Calculated properties

We ran the Hubbard-I limit (on PBEsol, with multiplets scaled to measurement) on YbLa2O4I [P4/mmm] and found that its valence-band-to-4f charge-transfer energy is 3.4 eV and its valency of the lanthanide ion within Hubbard-I is 3. When YbNaO2 [R-3m] is calculated with the Hubbard-I limit (on PBEsol, with multiplets scaled to measurement), the valence-band-to-4f charge-transfer energy is 4.1 eV and the valency of the lanthanide ion within Hubbard-I is 3.